Simulation summary

vanadium monoboride (Pnma) was studied in HISS, where its volume equals 8.7 Å³/atom. In the lab, VB (Cmcm) shows a volume of 9.16 Å³/atom (295 K, diffraction).

BaZrTiO5 (C2/c) was studied in MACE-MPA-0 (machine-learned potential), where its volume equals 16.1 Å³/atom.

CoIn2GeO6 (R3) was studied in PBEsol, where its volume equals 11.1 Å³/atom.

Within r2SCAN, orthorhombic perovskite scandium aluminate is found to have a volume of 9.3 Å³/atom. Experiment gives it a volume of 9.30 Å³/atom (283 K, diffraction).

MgPb3Ga4O10 (P1) was studied in SevenNet-0 (machine-learned potential), where its volume equals 15.3 Å³/atom.

Within r2SCAN, NbAl (P4/mmm) is found to have a volume of 16.7 Å³/atom.

Within r2SCAN, Ac2Sc2Ge2C (I4/mmm) is found to have a volume of 24.6 Å³/atom.

Within r2SCAN, Fe2As3Te (Pm) is found to have a volume of 16.9 Å³/atom.

Ta2RuPt (Cmmm) (+0.8% [001] uniaxial strain) was studied in MACE-MPA-0 (machine-learned potential) (remark: doubtful), where its volume equals 16.3 Å³/atom.

Within SevenNet-0 (machine-learned potential), MnFeNi4Ga2 (P4/mmm) (+1% uniaxial strain along [001]) is found to have a volume of 12.0 Å³/atom.

VNi15Sb4 (P4/mmm) was studied in r2SCAN, where its volume equals 12.2 Å³/atom.

RbTlGaAlS4 (C2/c) was studied in r2SCAN, where its volume equals 25.9 Å³/atom.

GdHf3Ti7AsO24 (P1) was studied in r2SCAN, where its volume equals 11.6 Å³/atom.

Within HSE06, In3AuBi4 (I-42m) is found to have a volume of 36.9 Å³/atom.

Nb5Mo3 (P4/mmm) (at p = 1.5 GPa) was studied in r2SCAN, where its volume equals 16.9 Å³/atom.

SnV4O12 (C2/c) was studied in r2SCAN+rVV10, where its volume equals 11.7 Å³/atom.

Within r2SCAN, alpha-Ga4GeO8 is found to have a volume of 10.8 Å³/atom. When Ga4GeO8 (C2/m) is measured, the volume is 10.84 Å³/atom (diffraction).

Within r2SCAN+rVV10, Ta3Mo3S2 (P4mm) (nonmagnetic calculation) is found to have a volume of 16.5 Å³/atom.

Within r2SCAN, niobium arsenide (P4/nmm) is found to have a volume of 17.5 Å³/atom. When NbAs (I41md) is measured, the volume is 17.39 Å³/atom (diffraction).

Within PBEsol, LiBiO2 (P63/mmc) is found to have a volume of 16.8 Å³/atom. Experimentally, LiBiO2 (Ibam) has a volume of 14.51 Å³/atom (diffraction).

C4H6I2N2Zn (Cmcm) was studied in r2SCAN+D3(BJ), where its volume equals 16.9 Å³/atom. Experiment gives it a volume of 17.37 Å³/atom (220 K, diffraction).

Within PBEsol, Ba4SrCa3Bi4 (I-42m) is found to have a volume of 38.5 Å³/atom.

Within LDA, CsCl-type ruthenium monosilicide (Pm-3m) is found to have a volume of 12.1 Å³/atom.

Ti3NbIn (Cmcm) was studied in r2SCAN, where its volume equals 18.4 Å³/atom.

MgCdSi2P4 (I-4) (ε_biax = +1.2% in the (001) plane) was studied in PBEsol, where its volume equals 21.0 Å³/atom.

Within r2SCAN, TiZrZn2 (Fm-3m) is found to have a volume of 16.8 Å³/atom.

ZrPtZn (P-62m) was studied in r2SCAN, where its volume equals 17.4 Å³/atom.

BaCaSi (Pnma) was studied in r2SCAN, where its volume equals 33.1 Å³/atom.

ScZrSi (P-62m) was studied in r2SCAN, where its volume equals 19.7 Å³/atom.

K3MgCoBiO6 (C2) was studied in PET-OMat-S (machine-learned potential), where its volume equals 14.2 Å³/atom.

Within r2SCAN, Cs2LaReN4 (Pmn21) is found to have a volume of 22.8 Å³/atom.

cubic SrHfO3 (Pm-3m) was studied in r2SCAN, where its volume equals 14.0 Å³/atom.